CoFeSb4O12 (Cmmm)
functional: r2SCAN+U
total magnetic moment per atom: 0.0 μB per atom

rhombohedral MgS$_{2}$C$_{2}$O$_{6}$F$_{6}$ (R$\bar{3}$), atomically thin sheet, 1 layer
functional: HSE06+D3
cleavage energy: 0.1 J/m²

hexagonal CoTi$_{3}$Hf$_{3}$As$_{2}$ (P$\bar{6}$2m)
functional: r2SCAN meta-GGA
plasma energy ħω_p: 3.18 eV
v$_{F}$,rms: 2.95 ×10⁵ m/s
product of resistivity and mean free path: 14.8 ×10⁻¹⁶ Ω m²
minimum plasma energy ħω_p: 1.96 eV
ω$_{p}$,max: 4.76 eV
resistivity–mean free path product along the best axis: 6.54 ×10⁻¹⁶ Ω m²

hexagonal MoN (P6$_{3}$/mmc)
functional: r2SCAN meta-GGA
shear elastic modulus: 227 GPa
Young's modulus (Y): 567 GPa
experiment: MoN (P63mc): shear modulus 190 GPa (ultrasonic sound velocities)

orthorhombic ZnHf$_{4}$N$_{2}$ (Cmcm)
functional: r2SCAN meta-GGA
unscreened free-electron (Drude) plasma energy: 3.61 eV
smallest principal Drude plasma energy ħω_p: 2.86 eV
energy of the lowest plasmon mode: 17.73 eV
opaque-surface solar absorptance α$_{sol}$: 48 %
daylight transmittance of a 10 nm film: 28 %
spectral width of the indefinite-permittivity range: 0.00 eV

monoclinic Ga$_{2}$InAlN$_{2}$As$_{2}$ (Pm), +1.5% biaxial strain in the (001) plane
functional: GGA-PBEsol
wavenumber of the lowest-lying optical phonon at the Brillouin zone centre (negative if imaginary): 73.66 cm^-1

monoclinic MoVBaO$_{6}$ (C2)
functional: r2SCAN+U
density of states effective mass for electrons: 6.9 m₀
conduction-band effective DOS at 300 K: 4.5e+20 cm⁻³
energy separation to the next conduction band of the same spin: 0.09 eV
opposite-spin CB edge relative to the overall CB minimum: 0.39 eV
m$_{h}$*: 5.2 m₀
density-of-states mass m$_{d}$* for holes: 4.9 m₀

monoclinic CuMgSi (C2/m)
functional: r2SCAN meta-GGA
plasma energy ħω_p: 5.57 eV
v$_{F}$,rms: 8.96 ×10⁵ m/s
product of resistivity and mean free path: 14.7 ×10⁻¹⁶ Ω m²
minimum plasma energy ħω_p: 4.92 eV
ω$_{p}$,max: 5.93 eV
resistivity–mean free path product along the best axis: 13.3 ×10⁻¹⁶ Ω m²

tetragonal GaFeMnW (P4$_{2}$22), at 10 GPa
functional: r2SCAN meta-GGA
average DOS within approximately ±0.4 eV of the Fermi level: 0.393 states/eV per atom

rhombohedral AlBiO$_{3}$ (R3m)
functional: r2SCAN meta-GGA
K$_{0}$: 132 GPa

triclinic Ba$_{3}$P$_{4}$O$_{13}$ (P$\bar{1}$)
functional: r2SCAN meta-GGA
effective mass of holes at 10° to the c-axis: 7.1 m₀
hole mass 9° off the a-axis: 32 m₀

trigonal VGaInF$_{6}$ (P312)
functional: r2SCAN+U
percent a-axis strain at 1% volumetric strain: 0.15
axial strain ε$_{c}$ (%) at a volume strain of 1%: 0.71